DFT results

Within r2SCAN+rVV10, TiGe2O6 in P-31m is found to have a total magnetic moment per atom of 0.00 Bohr magnetons per atom. Within BLYP, B2 cobalt monoaluminide in Pm-3m is found to have a DOS near EF (about ±0.2 eV) of 0.463 states/eV per atom, a ħω_p (directional average) of 3.981 eV and a direction-averaged ρλ of 16.96 10⁻¹⁶ Ω m². Within DFT-PBE, the hafnium iridium boride Hf3Ir5B2 in P4/mbm is found to have a total magnetic moment per atom of 0.00 Bohr magnetons per atom. Within PET-OMAD, NaCuIn2S4 in I-4 is found to have an isochoric thermal pressure coefficient γV (ML potential, 300 K) of 1.18 MPa/K. Within DFT-r2SCAN, Li12C2O5 in Pmmm is found to have a ρ_calc of 1.86 g cm⁻³, an energy relative to the most stable decomposition products of 93 meV/atom and a cohesive energy Ec of 4.04 eV atom⁻¹. Within DFT-PBEsol, β′-CuZn (+2% (111) biaxial strain, out-of-plane dimension fixed) is found to have a bulk resistivity × MFP, basal plane of 7.157 10⁻¹⁶ Ω m², a ρ0λ along c of 7.108 10⁻¹⁶ Ω m², a strain energy of 9.171 meV/atom and a ⟨σ∥⟩ (tension positive) of 5.825 GPa. VWP2 in P63/mmc was studied in DFT-r2SCAN, where its cell volume per atom equals 13.9 A^3/atom. trimagnesium diantimonide in P-3m1 (at 3 gigapascals) was studied in DFT-PBEsol, where its bulk modulus B0 equals 57 GPa. Experimentally, Mg3Sb2 (P-3m1) at ambient pressure has a bulk modulus of 36.4 GPa (resonant ultrasound spectroscopy). Within phonons alone in PBEsol, at 300 K, the calcium lead nitride Ca3PbN in Pm-3m is found to have an electron mean free path at 300 K of 4.2 nm. the chromium molybdenum sulfide Cr3MoS6 in R-3 was studied in DFT-r2SCAN, where its ρ_calc equals 4.16 g cm⁻³ and its cohesive energy Ec equals 4.34 eV atom⁻¹. niobium dioxychloride in P21/m was studied in r2SCAN+rVV10, where its electron effective mass m* equals 0.79 m0. Y2C2BrF in C2/m was studied in r2SCAN+rVV10, where its ΔHf equals -1.77 eV atom⁻¹. ordered LiI0.25Br0.75 in Pm-3m was studied in DFT-PBEsol, where its ρ_calc equals 3.818 g cm⁻³, its mean nearest-neighbour distance equals 2.778 Å, its unit-cell parameter a equals 5.556 Å, its mean nearest-neighbour (NN) distance of bromine for a coordination number of 6 equals 2.778 Å and its mean nearest-neighbour (NN) distance of iodine for a coordination number of 6 equals 2.778 Å. NiSi3P4 in I-42m (+1% isotropic strain within the (001) plane) was studied in DFT-PBEsol, where its lowest zone-center optical phonon frequency (negative if imaginary) equals 129.9 cm-1, its isotropic average of the lattice thermal conductivity tensor at 300 K equals 35.27 W m-1 K-1, its lattice thermal conductivity κ⊥ (normal to c) at 300 K equals 36.76 W m-1 K-1, its c-axis lattice thermal conductivity at 300 K equals 32.30 W m-1 K-1 and its direction-averaged lattice contribution to the thermal conductivity at 300 K with every element isotopically pure equals 36.50 W m-1 K-1. In the lab, unstrained NiSi3P4 (I-42m) shows a thermal conductivity of 10 W/(m K) (polycrystal, 300 K, PPMS thermal transport option). cesium diiodobromide in Pnma was studied in DFT-HSE06, where its theoretical Eg equals 2.82 eV. NbCoRuBe in F-43m was studied in DFT-r2SCAN, where its ρ_calc equals 8.61 g cm⁻³, its cohesive energy Ec equals 5.56 eV atom⁻¹ and its density of states at the Fermi energy equals 0.09 per eV per atom. the strontium lanthanum tantalum nitride SrLa2Ta2N6 in I4/mmm was studied in DFT-r2SCAN, where its static dielectric constant κ equals 64.3. Within r2SCAN+rVV10, PaO2Cl in Cmcm is found to have a ρ_calc of 6.35 g cm⁻³, an energy relative to the most stable decomposition products of -28 meV/atom and a cohesive energy Ec of 6.88 eV atom⁻¹. Within DFT-r2SCAN, Tl3SbS3 in R3m is found to have a ρ_calc of 6.79 g cm⁻³, an energy relative to the most stable decomposition products of -8 meV/atom and a cohesive energy Ec of 2.96 eV atom⁻¹. the Tl-Sn compound Tl5Sn3 in Cmcm was studied in DFT-r2SCAN, where its total magnetic moment per atom equals 0.00 Bohr magnetons per atom. An ultrathin sheet of lead tin oxide PbSn3O4 in Pmm2 (2-layer stack) was studied in PBE+D3(BJ), where its cleavage energy equals 0.58 J/m². K2ZnF4 in I4/mmm was studied in DFT-HSE06, where its theoretical minimum direct band gap equals 8.13 eV. InAl2PAs2 in I-4m2 (-0.75% isotropic strain within the (001) plane) was studied in DFT (LDA), where its cell volume per atom equals 22.9 A^3/atom. Within DFT-PBEsol, MoTiC2 in R-3m is found to have a ΔHf of -0.53 eV atom⁻¹. the lithium silver germanide LiAg2Ge in Fm-3m was studied in isotropic Eliashberg theory in PBEsol, where its isotropic Eliashberg Tc equals 0.3 K. the sodium magnesium zirconium carbide NaMg2Zr2C in P-3m1 was studied in DFT-r2SCAN, where its ρ_calc equals 3.37 g cm⁻³, its energy relative to the most stable decomposition products equals 37 meV/atom, its cohesive energy Ec equals 4.25 eV atom⁻¹ and its density of states at the Fermi energy equals 0.62 per eV per atom. the barium titanium oxide Ba3Ti2O7 in C2 was studied in DFT-r2SCAN, where its ΔHf equals -3.26 eV atom⁻¹. Within DFT-r2SCAN, the platinum aluminum silicide Pt6Al2Si in P-62m is found to have a cell volume per atom of 14.8 A^3/atom. the Y-Fe-Ga compound YFeGa4 in Pmma was studied in DFT-r2SCAN, where its theoretical Eg equals 0.00 eV. T2-MgAl2C2 in P-3m1 (+1% uniaxial strain along [11-20]) was studied in DFT-PBEsol (remark: doubtful), where its directional harmonic mean hole mass ⟨1/mh*⟩⁻¹ equals 0.615 m0. Within rVV10, BaPd2PGe in P4mm is found to have a ΔHf of -0.67 eV atom⁻¹. Within DFT-PBEsol, Nb2Zr2CN in P4mm (same cell size and shape as Nb2W2CN) is found to have a ρ0λ along c of 10.75 10⁻¹⁶ Ω m².